DFT results

At the r2SCAN+rVV10 level, monoclinic LaBi3Te6 (P2_1/m) shows an electron density of states mass of 1.7 m_e, an effective density of conduction states at 300 K of 5.4e+19 per cm³, a distance to the next conduction band of 0.02 eV, a hole mass of 0.90 m_e, a hole density of states mass of 1.1 m_e and an effective density of valence states at 300 K of 3e+19 per cm³.

At the r2SCAN+rVV10 with HSE06 band edges level, a LaGaO3(110)/MoSe2(0001) heterostructure shows a valence offset (film less substrate) of -1.83 eV and a conduction offset (film less substrate) of 2.27 eV.

At the DFT-HSE06 level, beta-zinc diphosphide (P2_1/c) shows a theoretical least direct gap of 1.44 eV. In the lab, it shows a band gap of 1.6 eV (beta, monoclinic, exciton optical spectroscopy).

According to DFT-r2SCAN, tetragonal Zr2MnRh (P4/mmm) has a quadrupole coupling size (Mn) of 1.69 MHz, a highest NQR line (Mn) of 0.506 MHz, a field gradient Vzz (Rh) of 3.48 ×10²¹ V/m² and a field gradient's asymmetry (Rh) of 0.00.

According to DFT-r2SCAN, hexagonal BaSn3O4 (P-62c) has an electron Frohlich coupling of 1.42, an electron polaron binding of 67 meV, an electron polaron mass of 0.74 m_e, a hole Frohlich coupling of 1.88, a hole polaron binding of 89 meV and a hole polaron mass of 1.6 m_e.

According to DFT-r2SCAN, HfAu2Cu (P4/mmm) (on the lattice of TaAu2Cu) has a lowest optical phonon at the zone centre (negative if imaginary) of 83.89 cm⁻¹.

According to HSE03+SOC, tetragonal BaPtIrGe2 (I-4m2) has a volume of 21.8 Å³ per atom.

At the DFT-r2SCAN level, tetragonal Sc3Co2Ru (P4/mmm) shows a field gradient Vzz (Co) of -1.06 ×10²¹ V/m², a field gradient's asymmetry (Co) of 0.00, a quadrupole coupling size (Co) of 10.8 MHz and a highest NQR line (Co) of 2.31 MHz.

According to DFT-r2SCAN, K3SeBrF6 (P4/mbm) has an electron density of states mass of 4.6 m_e, an effective density of conduction states at 300 K of 2.5e+20 per cm³, a distance to the next conduction band of 0.00 eV, a hole mass of 13 m_e, a hole density of states mass of 9.6 m_e and an effective density of valence states at 300 K of 7.4e+20 per cm³.

At the r2SCAN+rVV10 with HSE06 band edges level, a TiNiSn(100)/monoclinic Ga2O3(100) heterostructure shows a valence offset (film less substrate) of 3.54 eV and a conduction offset (film less substrate) of -0.03 eV.

At the DFT-r2SCAN level, monoclinic K2SiO2(NH2)2 (P2_1/c) shows a rms displacement at 298 K (H, a) of 0.192 Å, a rms displacement at 298 K (H, b) of 0.198 Å and a rms displacement at 298 K (H, c) of 0.171 Å.

According to DFT-r2SCAN, monoclinic Rb2AuCuSe2 (C2/m) (under uniaxial strain of +1% in the [001] direction) has a lattice constant a of 15.23 Å, a lattice constant b of 5.115 Å, a lattice constant c of 5.314 Å, a density of 4.728 g/cm³, a mean distance to the nearest neighbour of 2.704 Å and a shortest distance from Rb to its first shell of neighbours of 3.466 Å.

According to r2SCAN+U, Sr2YFeO5 (Cmc21) (at 300 K) has a median speed (heat carriers along the best direction) of 2.1 km/s and a median lifetime (heat carriers along the best direction) of 3.9 ps.

At the DFT-HSE06 level, triclinic Sr2Cr3O8 (P-1) shows a sizes of the largest moments within atomic spheres (Cr) of 1.73 μB.

According to r2SCAN+rVV10, C7H14O6P2 (C2/c) has a distance to the next valence band of 0.00 eV.

According to DFT-r2SCAN, Hf6CN5 (C2/m) has a permittivity at 633 nm (ε1) of -14 and a permittivity at 633 nm (ε2) of 2.4.